First-principles data

* LiNi₂Cu₃ (No. 166): r²SCAN (remark: the magnetic order is undecided) maximum atomic magnetic moment μ_max 0.35 μB, saturation magnetisation μ_0M_s 0.00 T, magnitude of the spin polarization at the Fermi level 0.00 %, energy of the lowest non-ferromagnetic order relative to the ferromagnetic state -2 meV per magnetic atom
* NaY(NH2)4 (Cc): r²SCAN EFG tensor eigenvalue V_zz for Na -1.18 ×10²¹ V/m², Na-site field-gradient asymmetry parameter 0.52, magnitude of C_Q(Na) 2.96 MHz, highest-frequency Na NQR line 1.55 MHz, EFG tensor eigenvalue V_zz for Y 2.86 ×10²¹ V/m², Y-site field-gradient asymmetry parameter 0.96
* Al₂BAs₃ (No. 44), [001], [100] shear strain component = +0.75%: PBEsol (remark: doubtful) orientationally averaged electronic relative permittivity ε_r,∞ 10.84, orientationally averaged refractive index in the long-wavelength limit 3.292
* Ba₂LaRuO₆ (No. 12), 300 K: r²SCAN 50% thermal conductivity accumulation frequency 86 cm-1, 90% thermal conductivity accumulation frequency 326 cm-1
* Zr₇SiO₁₆ (No. 1): r²SCAN ρ 5.58 g/cm^3, energy above the convex hull of competing phases 95 meV atom⁻¹, cohesive energy (E_coh) 7.31 eV/atom
* film of tetragonal Fe₂B (101) on β-YSF (101̄0): r²SCAN+rVV10 minimum distance across the interface d_min 1.99 Å, interface dipole Δ -0.0510 eV
* TaVGe (I4/mmm): r²SCAN cell volume per atom 15.2 Å3/atom
* ZnCoTeO₆ (No. 163): r²SCAN+U net spin moment 0.00 μB/atom
* film of trigonal SiO₂ (101̄0) on α-Al (111): r²SCAN+rVV10 (remark: this method missed its lab check) static ε_zz of the film (z along the normal) 4.60
* Sc₄Ti₃WN₈ (No. 166): r²SCAN N(E_F) 0.34 per eV per atom
* rutile-type SiO₂: r²SCAN0 cell volume per atom 7.6 Å3/atom [experimental value: volume 7.76 Å³/atom (diffraction)]
* Ba₃InS₄Cl (No. 140): r²SCAN+rVV10 phonon cut-off frequency ν_max 379 cm-1, highest longitudinal-optic mode frequency at the Brillouin zone centre 379 cm-1, average phonon frequency 148 cm-1, Debye temp. (from avg. phonon frequency) 283 K, largest phonon band gap 119 cm-1, energy of zero-point lattice vibrations 27.4 meV atom⁻¹
* ordered NaBa₀.₅Sr₀.₅BO₃ (No. 8): PET-OMAD-S (machine-learned potential) cell volume per atom 12.8 Å3/atom
* C₁₁H₁₂O₅ (No. 9): r²SCAN+rVV10 carbon 2p occupation number per atom 2.6, occupied C 2p band centre relative to the VBM -4.63 eV, hydrogen 1s occupation number per atom 0.7, occupied H 1s band centre relative to the VBM -4.92 eV, oxygen 2p occupation number per atom 4.4, occupied O 2p band centre relative to the VBM -3.40 eV
* MoPt2-type WPt₂: PBEsol with spin–orbit coupling relative increase in electrical resistivity with temperature at 300 K 0.36 % per K, resistivity ρ at T = 77 K 2.7 μΩ cm, ρ_wire (8 nm, 300 K, best of three axes) 13 μΩ cm, 300 K current-weighted mean free path of conduction electrons 6.2 nm, transport relaxation time τ_tr (Drude model, 300 K) 9.4 fs, electron thermal conductivity k_e at 300 K (WF law) 45 W m⁻¹ K⁻¹
* SrCa₂BN₃ (No. 123): r²SCAN strongest IR peak position 1706 cm-1, integrated molar absorption coefficient of the strongest IR band 2312 km/mol, summed IR intensity ΣI_IR 7105 km/mol, ω_LO,max 1758 cm-1
* C₁₄H₁₆N₂O₄ (No. 7): r²SCAN+rVV10 energy separation between the two highest valence bands 0.00 eV
* alpha-BeO, B–F complex (B_Be–F_O): HSE06 (remark: B_Be–F_O(-4) can rearrange into a lower defect; B_Be–F_O(-4) may not be converged; B_Be–F_O can rearrange into a lower defect; B_Be(-4) can rearrange into a lower defect; B_Be(-4) may not be converged; some electrons of F_O(-3) may be the host's own) E_b (energy released on pairing) for Fermi energy at the conduction band edge -0.12 eV
* Zr₁₈.₁Si₁₁.₈Ta₃O₆₇.₂ glass: r²SCAN+rVV10 (remark: a learned potential made the glass) mass density 4.50 g/cm^3
* Ag₄CuF₇ (No. 12): r²SCAN logarithmic volume derivative of the magnetic moment 0.02, bulk modulus B 50.4 GPa
* BaSrLa₂CoTe₂O₁₂ (No. 146): PBEsol+DMFT largest persistent d-electron local moment in the paramagnet 2.857 μB, largest instantaneous d-shell moment m_inst 2.886 μB
* VFeIrPt (No. 47): r²SCAN with spin–orbit coupling spin part of the magnetisation 0.36 T
* film of perovskite YCrO₃ (100) on cubic ZnS (110): r²SCAN+rVV10 work of separation 1.26 J/m^2, minimum distance across the interface d_min 2.01 Å, interface dipole Δ -0.907 eV
* TiTa3Si2C6 (P3m1): r²SCAN computed band gap 0.00 eV
* K3SbSe4 (R3c): r²SCAN+rVV10 EFG tensor eigenvalue V_zz for K -1.98 ×10²¹ V/m², K-site field-gradient asymmetry parameter 0.09, magnitude of C_Q(K) 2.89 MHz, highest-frequency K NQR line 1.45 MHz, EFG tensor eigenvalue V_zz for Sb -1.71 ×10²¹ V/m², Sb-site field-gradient asymmetry parameter 0.00
* Rh₂O₃ (No. 60), carriers: holes: HSE06 with spin-orbit coupling where it matters, at 300 K valence-band DOS effective mass m_d* from HSE06 7.44 mₑ
* Rh₄Zn₃Al (No. 123): r²SCAN EFG tensor eigenvalue V_zz for Al -0.08 ×10²¹ V/m², Al-site field-gradient asymmetry parameter 0.00, magnitude of C_Q(Al) 0.282 MHz, highest-frequency Al NQR line 0.085 MHz
* Cs₃Ca₂I₂Cl₅ (No. 139): r²SCAN+rVV10 conduction-band effective mass parallel to the ab plane 0.55 mₑ
* LaCuMgS₃ (No. 11): r²SCAN √⟨u_a²⟩ of La at 298 K 0.089 Å, r.m.s. amplitude of vibration of lanthanum parallel to the b axis at 298 K 0.072 Å, root-mean-square displacement of lanthanum along the c axis at 298 K 0.087 Å, √⟨u_a²⟩ of Cu at 298 K 0.126 Å, r.m.s. amplitude of vibration of copper parallel to the b axis at 298 K 0.111 Å, root-mean-square displacement of copper along the c axis at 298 K 0.096 Å
* tetragonal KBH₄, Ge substituting for B (Ge_B): r²SCAN with HSE06 band edges (+1/0) level relative to the valence band maximum 5.12 eV, (+1/0) level's depth below the conduction band minimum 2.28 eV, (0/-1) level relative to the valence band maximum 5.17 eV, (0/-1) level's depth below the conduction band minimum 2.23 eV
* Cs2LiNp3S8 (P1): r²SCAN+rVV10 hull distance 75 meV atom⁻¹, cohesive energy (E_coh) 4.70 eV/atom, ρ 4.62 g/cm^3, formation energy per atom including spin-orbit coupling -1.663 eV/atom
* FeGa (Pm-3m): PBEsol (remark: without LO-TO splitting) ω_max(Γ) 266 cm-1